First-principles data

Q: What does DFT (PBEsol) give for In4GeO3 in I4/mmm?
A: The density of states N(E) averaged over approximately E_F ± 0.2 eV is 0.317 states/eV per atom.

Task: estimate the hybrid DFT (HSE06) result for calcite-type indium(III) borate (remark: or more).
Answer: min[E_CB2(k) − E_CB1(k)] for k near the CBM (HSE06) 3 eV

Q: What does DFT (PBEsol) give for RhCu5 in R32?
A: The electron-phonon resistivity at 300 K is 6.6 μΩ cm.

Task: estimate the hybrid DFT (HSE06) result for NbVO4 in Pbcn.
Answer: maximum local moment m_max 1.50 μ_B, spontaneous magnetization 0.18 T and E(lowest non-FM order) − E(FM) -8 meV per magnetic atom

Task: estimate the DFT (r2SCAN) result for Mn6Co5Ga in Cmmm.
Answer: average Bader volume per Mn atom 11.2 Å^3, average Bader volume per Co atom 13.0 Å^3 and average Bader volume per Ga atom 15.0 Å^3

Task: estimate the DFT (r2SCAN) result for potassium orthonitrate in Pnma.
Answer: hole effective mass along b 7.8 mₑ and a-axis hole effective mass 48 mₑ

Task: estimate the DFT-LDA result for Ge2SSeTe2 in Imm2.
Answer: ΔH_f 0.00 eV per atom

Q: What does hybrid DFT (HSE06) give for HfZrNi4B4 in Cmmm?
A: The atomic volume is 10.1 A^3/atom.

Q: What does DFT (r2SCAN) give for Sc4ZrAu5 in Pmmm?
A: The Zr magnetic moment is 0.49 μ_B.

Q: What does DFT (r2SCAN) give for Pd3Zn in P63/mmc?
A: The ρ × λ (worst axis) is 9.28 ×10⁻¹⁶ Ω m².

Task: estimate the hybrid DFT (HSE06) result for CsRb2KBr4 in P2/m.
Answer: computed electronic band gap 5.47 eV

Task: estimate the MACE-MPA-0 (machine-learned potential) result for Sc2Al3BN6 in R3 (+3% biaxial strain in the (0001) plane).
Answer: average in-plane stress (tensile positive) 6.824 GPa

Q: What does hybrid DFT (HSE06) give for a Pr vacancy defect (Vac(Pr)) in praseodymium oxide bromide in P4/nmm (remark: 4f levels left out)?
A: The (-/3-) level relative to the valence band maximum is 1.65 eV and the (-/3-) level's depth below the conduction band minimum is 3.88 eV.

Q: What does r2SCAN+U give for Ra2MnGe2O7 in P-421m?
A: The average partial charge on radium by Bader partitioning is 1.68 e, the average partial charge on manganese by Bader partitioning is 1.50 e, the average partial charge on germanium by Bader partitioning is 2.40 e and the average partial charge on oxygen by Bader partitioning is -1.38 e.

Q: What does DFT (r2SCAN) give for Ca2TiO4 in P4122?
A: The aa component of the lattice thermal conductivity tensor at 300 K (BTE with r2SCAN force constants) is 5.41 W/mK, the component of the lattice thermal conductivity tensor along b at 300 K (DFT-r2SCAN, BTE) is 5.41 W/mK, the lattice contribution to the c-axis thermal conductivity at 300 K from Boltzmann transport theory at the r2SCAN level is 5.59 W/mK, the Λ at κ_cum/κ_L = 0.5 (r2SCAN phonon BTE, 300 K) is 43.5 nm, the κ_L (avg., isotopically pure, 300 K, r2SCAN-BTE) is 5.50 W/mK and the proportion of heat-carrying phonon scattering due to four-phonon interactions in an r2SCAN BTE calculation at 300 K is 4.2 %.

Q: What does r2SCAN+rVV10 give for TaTeSe in P21/m?
A: The atomic volume is 25.0 A^3/atom.

Q: What does DFT (r2SCAN) give for K6ZnF12 in R-3?
A: The average Bader volume per K atom is 19.4 Å^3, the average Bader volume per Zn atom is 7.6 Å^3 and the average Bader volume per F atom is 16.7 Å^3.

Task: estimate the hybrid DFT (HSE06) result for a neutral As vacancy (site 2 of 4) in Ta3MoAs4P4 in Cm (36-atom cell).
Answer: density of states N(E) averaged over approximately E_F ± 0.4 eV 0.140 states/eV per atom

Q: What does DFT (r2SCAN) give for AlB2-type zirconium boride in P6/mmm?
A: The density of states at the Fermi energy is 0.092 per eV per atom.

Task: estimate the DFT (r2SCAN) result for a neutral O vacancy defect (Vac(O)) in BaNd2O4 in Pnma (4c site (0.38, 0.25, 0.52), under O-rich conditions).
Answer: energy of formation with atoms fixed at their unrelaxed positions 6.85 eV and change in total magnetization ΔM (4f moments not counted) 0.0 μ_B

Q: What does DFT (r2SCAN) give for Fe2Ir in Cmcm?
A: The shear elastic modulus is 104 GPa and the Young modulus is 269 GPa.

Q: What does DFT (PBEsol) give for ZrVNbN3 in P3m1?
A: The minimum optical phonon frequency ω_min at the Γ point (imaginary modes negative) is 135.1 cm-1.

Q: What does r2SCAN+D3(BJ) give for Sn2TiS3Se3 in P3m1?
A: The minimum optical phonon frequency ω_min at the Γ point (imaginary modes negative) is 20.17 cm-1.

Q: What does DFT (r2SCAN) give for LaAlO3 in P-1?
A: The bulk modulus B_0 is 111 GPa.
In the lab, LaAlO3 (R-3c) shows a bulk modulus of 190 GPa.